DFT results

Zr4NiGe (I422) was studied in r²SCAN, where its length of lattice vector a equals 6.542 Å, its unit-cell parameter c equals 5.398 Å, its crystal density equals 7.132 g/cc and its average nearest-neighbor distance ⟨d_NN⟩ equals 2.771 Å.

GaBP2 (P3m1) (ε_biax = +3% in the (0001) plane) was studied in HSE, where its length of lattice vector a equals 3.610 Å, its unit-cell parameter c equals 11.76 Å, its crystal density equals 3.564 g/cc, its average nearest-neighbor distance ⟨d_NN⟩ equals 2.120 Å, its smallest first-neighbour distance of phosphorus equals 1.979 Å and its largest P–ligand distance in the first coordination shell equals 2.359 Å.

LaCo2 (Fd-3m) was studied in GGA-PBEsol, where its length of lattice vector a equals 7.140 Å. When it is measured, a = 7.449 Å.

Within r²SCAN, hcp zinc (P6_3/mmc) is found to have a length of lattice vector a of 2.623 Å and a unit-cell parameter c of 4.812 Å. In the lab, it shows a = 2.665, c = 4.946 Å (hexagonal).

Within GGA-PBEsol, BaVNiP2 (I-4m2) (ε_biax = -0.8% in the (110) plane) is found to have a length of lattice vector a of 3.853 Å, a unit-cell parameter c of 12.41 Å, a crystal density of 5.568 g/cc, an average nearest-neighbor distance ⟨d_NN⟩ of 2.489 Å, a smallest first-neighbour distance of vanadium of 2.290 Å and a largest V–ligand distance in the first coordination shell of 2.290 Å.

Within r²SCAN, ordered In0.5Al0.5N (P3m1) is found to have a length of lattice vector a of 3.316 Å, a unit-cell parameter c of 10.87 Å, a crystal density of 5.447 g/cc, an average nearest-neighbor distance ⟨d_NN⟩ of 1.970 Å, a smallest first-neighbour distance of indium of 2.094 Å and a largest In–ligand distance in the first coordination shell of 2.195 Å.

cubic hafnium(IV) nitride (I-43d) was studied in GGA-PBE, where its length of lattice vector a equals 6.736 Å. Experiment gives Hf3N4 (I-43d) a = 6.701 Å (Th3P4 type).

Within r²SCAN, IrIn2BiO8 (Cmmm) (ε_biax = -1.6% in the (001) plane) is found to have a length of lattice vector a of 6.638 Å, a lattice parameter b of 6.816 Å, a unit-cell parameter c of 6.630 Å, a crystal density of 8.401 g/cc, an average nearest-neighbor distance ⟨d_NN⟩ of 2.006 Å and a smallest first-neighbour distance of indium of 2.122 Å.

Pb2O3 (lead sesquioxide) (P2_1/c) was studied in r²SCAN, where its length of lattice vector a equals 7.601 Å, its lattice parameter b equals 5.673 Å, its unit-cell parameter c equals 7.878 Å, its crystal density equals 9.824 g/cc, its average nearest-neighbor distance ⟨d_NN⟩ equals 2.182 Å and its conventional unit-cell parameter β equals 113.0 degrees. Experimentally, it has a density of 10.05 g/cm³ (298 K).

Within r²SCAN, ZrCo2P2 (P-3m1) is found to have a length of lattice vector a of 3.645 Å, a unit-cell parameter c of 6.044 Å, a crystal density of 6.471 g/cc and an average nearest-neighbor distance ⟨d_NN⟩ of 2.274 Å.